Computed values

r2SCAN+rVV10 gives the cesium plutonium bromide Cs3Pu2Br7 (space group Cmmm) an average volume per atom of 40 Å3/atom. r2SCAN+U predicts that SrCr3(BO3)4 (space group R32) has an average volume per atom of 10 Å3/atom. DFT (PBEsol) gives the Ag-Ni-Au compound Ag2NiAu (space group P4/mmm) (at 6 GPa) an average volume per atom of 15 Å3/atom. PET-MAD-S 1.6 (machine-learned potential) gives the potassium gold selenide KAuSe2 (space group P4/mbm) (-3% biaxial strain in the (100) plane) an average volume per atom of 27 Å3/atom. Experiment gives unstrained KAuSe2 (P4/mbm) a volume of 27.16 Å³/atom (diffraction). r2SCAN meta-GGA gives BaSn2O3 (space group Cmcm) an average volume per atom of 21 Å3/atom. DFT-LDA gives SnSe (tin(II) selenide) (space group P3m1) (+2.4% biaxial strain in the (0001) plane) (remark: doubtful: it relaxed to a cell whose proportions differ from the given one's by over 8%) an average volume per atom of 28 Å3/atom. As measured, unstrained SnSe (Fm-3m) has a volume of 27.27 Å³/atom (diffraction). r2SCAN meta-GGA predicts that the chromium nickel silicide CrNi9Si2 (space group P4/mmm) has an average volume per atom of 11 Å3/atom. r2SCAN meta-GGA gives HP2-silicon(IV) sulfide an average volume per atom of 23 Å3/atom. When SiS2 (I-42d) is measured, the volume is 21.34 Å³/atom (diffraction). DFT (PBEsol) predicts that the titanium vanadium chromium carbide TiV2CrC4 (space group R3m) has an average volume per atom of 9 Å3/atom. r2SCAN+rVV10 gives Se2Br (space group Pnma) an average volume per atom of 27 Å3/atom. r2SCAN meta-GGA gives CsNaO (space group P4/nmm) an average volume per atom of 21 Å3/atom. PET-MAD-S 1.6 (machine-learned potential) gives ordered Zn0.5Cd0.5Se (space group R3m) (1 + 1 superlattice) an average volume per atom of 26 Å3/atom.